PET-MAD-S 1.6 (machine-learned potential) gives TiWCAs (space group P63mc) (remark: without LO-TO splitting) a maximum zone-center phonon frequency (no LO-TO splitting) of 614 cm^-1. DFT (r2SCAN) gives β-GaO(OH) (remark: without LO-TO splitting) a maximum zone-center phonon frequency (no LO-TO splitting) of 2801 cm^-1. hybrid DFT (HSE06) predicts that Au3Ga2 (space group P-3m1) (remark: without LO-TO splitting) has a maximum zone-center phonon frequency (no LO-TO splitting) of 170 cm^-1. SevenNet-0+D3(BJ) (machine-learned potential) gives BiSbS3 (space group Pmn21) (remark: without LO-TO splitting) a maximum zone-center phonon frequency (no LO-TO splitting) of 282 cm^-1. MACE-MPA-0 (machine-learned potential) predicts that intermetallic V7Cu (space group I4/mmm) (remark: without LO-TO splitting) has a maximum zone-center phonon frequency (no LO-TO splitting) of 233 cm^-1. PET-OMat-S (machine-learned potential) gives intermetallic SrAg2Y (space group Fm-3m) (remark: without LO-TO splitting) a maximum zone-center phonon frequency (no LO-TO splitting) of 136 cm^-1. DFT (r2SCAN) gives YNi4As2 (yttrium nickel arsenide) (space group P42/mnm) (remark: without LO-TO splitting) a maximum zone-center phonon frequency (no LO-TO splitting) of 275 cm^-1. optPBE-vdW gives CsBaBr3 (space group Pnma) (remark: without LO-TO splitting) a maximum zone-center phonon frequency (no LO-TO splitting) of 144 cm^-1. hybrid DFT (HSE06) predicts that ScSnTe (space group P4/nmm) (-0.5% biaxial strain in the (001) plane) (remark: doubtful: the cell may not be fully relaxed; without LO-TO splitting) has a maximum zone-center phonon frequency (no LO-TO splitting) of 199 cm^-1. DFT (r2SCAN) predicts that arsenopyrite-type IrN2 (-1.2% uniaxial strain along [010]) (remark: without LO-TO splitting) has a maximum zone-center phonon frequency (no LO-TO splitting) of 887 cm^-1. hybrid DFT (HSE06) gives MoSi2-type Au2Al (+3% biaxial strain in the (110) plane, other dimensions held) (remark: without LO-TO splitting) a maximum zone-center phonon frequency (no LO-TO splitting) of 185 cm^-1. r2SCAN+D3(BJ) predicts that monoclinic As2Te3 (-4.5% uniaxial strain along [001]) (remark: without LO-TO splitting) has a maximum zone-center phonon frequency (no LO-TO splitting) of 203 cm^-1. In the lab, unstrained As2Te3 (alpha, monoclinic, C2/m) shows a highest zone-centre phonon of 200 cm⁻¹ (powder, 300 K, Raman spectroscopy). DFT (PBEsol) gives intermetallic AgInPb5 (space group P4/mmm) (remark: without LO-TO splitting) a maximum zone-center phonon frequency (no LO-TO splitting) of 107 cm^-1. DFT (r2SCAN) predicts that In3Ga3P5As (space group P3m1) (remark: without LO-TO splitting) has a maximum zone-center phonon frequency (no LO-TO splitting) of 375 cm^-1. DFT (PBEsol) predicts that alpha-SnS (+2% biaxial strain in the (100) plane) (remark: doubtful: it relaxed to a cell whose proportions differ from the given one's by over 8%; without LO-TO splitting) has a maximum zone-center phonon frequency (no LO-TO splitting) of 281 cm^-1. PET-OMat-S (machine-learned potential) gives Sc2Hf2BiSb (space group I4mm) (remark: without LO-TO splitting) a maximum zone-center phonon frequency (no LO-TO splitting) of 205 cm^-1. r2SCAN+rVV10 gives Rb2HfSe3 (rubidium hafnium selenide) (space group Cmcm) (remark: has imaginary modes; without LO-TO splitting) a maximum zone-center phonon frequency (no LO-TO splitting) of 267 cm^-1. DFT (PBEsol) gives LaTi2AlC (lanthanum titanium aluminum carbide) (space group P4/mmm) (remark: without LO-TO splitting) a maximum zone-center phonon frequency (no LO-TO splitting) of 554 cm^-1. PET-OMAD-S (machine-learned potential) predicts that intermetallic La2AgCd3 (space group P-6m2) (remark: without LO-TO splitting) has a maximum zone-center phonon frequency (no LO-TO splitting) of 132 cm^-1. DFT (r2SCAN) predicts that Ag6CuF8 (space group C2/m) (remark: has imaginary modes; without LO-TO splitting) has a maximum zone-center phonon frequency (no LO-TO splitting) of 466 cm^-1. PET-OMAD-S (machine-learned potential) gives intermetallic Mg3YSc3 (space group P63/m) (remark: without LO-TO splitting) a maximum zone-center phonon frequency (no LO-TO splitting) of 238 cm^-1. r2SCAN+U gives Sr2MnGe2O7 (space group P-421m) (remark: without LO-TO splitting) a maximum zone-center phonon frequency (no LO-TO splitting) of 856 cm^-1. DFT (PBEsol) predicts that MgCd2Te3 (magnesium cadmium telluride) (space group Cmc21) (-2.25% uniaxial strain along [001]) (remark: without LO-TO splitting) has a maximum zone-center phonon frequency (no LO-TO splitting) of 248 cm^-1. DFT (r2SCAN) predicts that GaAl2P3 (gallium aluminum phosphide) (space group Immm) (remark: without LO-TO splitting) has a maximum zone-center phonon frequency (no LO-TO splitting) of 300 cm^-1. DFT (r2SCAN) gives ZnNi(CN)4 (space group P42/mcm) (remark: without LO-TO splitting) a maximum zone-center phonon frequency (no LO-TO splitting) of 2274 cm^-1. In experiments on it, the highest zone-centre phonon is 2214 cm⁻¹ (powder, Raman spectroscopy). DFT (r2SCAN) predicts that SrTe (strontium telluride) (space group P63/mmc) (remark: without LO-TO splitting) has a maximum zone-center phonon frequency (no LO-TO splitting) of 165 cm^-1. DFT (r2SCAN) predicts that Ba2PtF6 (barium platinum fluoride) (space group Cmce) (remark: without LO-TO splitting) has a maximum zone-center phonon frequency (no LO-TO splitting) of 549 cm^-1. DFT (r2SCAN) predicts that CrCdAlF6 (space group P312) (remark: without LO-TO splitting) has a maximum zone-center phonon frequency (no LO-TO splitting) of 485 cm^-1. DFT (PBEsol) gives MoCoRh5Ge (molybdenum cobalt rhodium germanide) (space group Pmmm) (remark: without LO-TO splitting) a maximum zone-center phonon frequency (no LO-TO splitting) of 261 cm^-1. DFT (r2SCAN) predicts that Ba2InGaO5 (space group Imma) (remark: without LO-TO splitting) has a maximum zone-center phonon frequency (no LO-TO splitting) of 791 cm^-1. HISS predicts that NaIrTe2 (space group P-3m1) (remark: without LO-TO splitting) has a maximum zone-center phonon frequency (no LO-TO splitting) of 200 cm^-1. DFT (PBEsol) predicts that intermetallic BaRhZn2 (space group R-3m) (remark: without LO-TO splitting) has a maximum zone-center phonon frequency (no LO-TO splitting) of 204 cm^-1.